DFT results

compound, space group, system, expt., theory, remark, result
Nb2Co4AlGa, I-4m2, -, -, PBEsol+DMFT, -, electronic heat capacity coefficient γ 15.760 mJ/(mol K²)
CaMn4In8, I4/mmm, -, -, DFT (r2SCAN), -, energy above hull 30 meV/atom; cohesive energy 2.78 eV/atom; states at Fermi level 0.42 per eV per atom; unenhanced Sommerfeld coefficient 12.9 mJ/(mol K²); density 6.98 g/cm³
Pt2Ni2CuRu3, Fmmm, -2% biaxial strain in the (001) plane, -, PBEsol+DMFT, -, electronic heat capacity coefficient γ 39.744 mJ/(mol K²)
Sr3VO6, Cmc21, -, -, DFT (r2SCAN), -, isochoric heat capacity (50 K) 47 J/(mol K); isochoric heat capacity (100 K) 106 J/(mol K); isochoric heat capacity (200 K) 172 J/(mol K); isochoric heat capacity (298 K) 202 J/(mol K); isochoric heat capacity (600 K) 234 J/(mol K); isochoric heat capacity (1000 K) 243 J/(mol K)
HfNb2WSi2, Fmm2, -, -, PBEsol+DMFT, -, electronic heat capacity coefficient γ 7.602 mJ/(mol K²)
amorphous Hf55Si34Al11 oxide, -, -, -, r²SCAN+rVV10, a learned potential made the glass, vibrational entropy at 300 K 2.12 k_B per atom; zero-point energy 82.3 meV/atom
SrCoZnP (101) surface, P4/nmm, 7.0 Å film, -, PBEsol+DMFT, -, electronic heat capacity coefficient γ 5.108 mJ/(mol K²)
Ti2Pt3Zn, C2/m, -, -, DFT (r2SCAN), -, energy above hull 26 meV/atom; cohesive energy 5.56 eV/atom; states at Fermi level 0.39 per eV per atom; unenhanced Sommerfeld coefficient 5.58 mJ/(mol K²); density 13.84 g/cm³; formation energy with spin-orbit coupling -0.898 eV/atom
Sc2TiGa, P4/mmm, on the lattice of Sc2HfGa, -, PBEsol+DMFT, -, electronic heat capacity coefficient γ 11.852 mJ/(mol K²)
FeB4, Pnnm, -, Sommerfeld coefficient = 10.2 mJ/(mol K²) (from the specific heat), DFT (r2SCAN), -, energy above hull 14 meV/atom; cohesive energy 5.98 eV/atom; states at Fermi level 0.29 per eV per atom; unenhanced Sommerfeld coefficient 3.40 mJ/(mol K²); density 4.63 g/cm³
Sc5NiIn2, Pbam, -, -, DFT (r2SCAN), -, energy above hull 75 meV/atom; cohesive energy 4.10 eV/atom; states at Fermi level 0.71 per eV per atom; unenhanced Sommerfeld coefficient 13.36 mJ/(mol K²); density 4.96 g/cm³
MgMnRhPt, F-43m, -, -, DFT (r2SCAN), -, energy above hull 15 meV/atom; cohesive energy 4.67 eV/atom; states at Fermi level 0.31 per eV per atom; unenhanced Sommerfeld coefficient 2.96 mJ/(mol K²); density 10.66 g/cm³; formation energy with spin-orbit coupling -0.641 eV/atom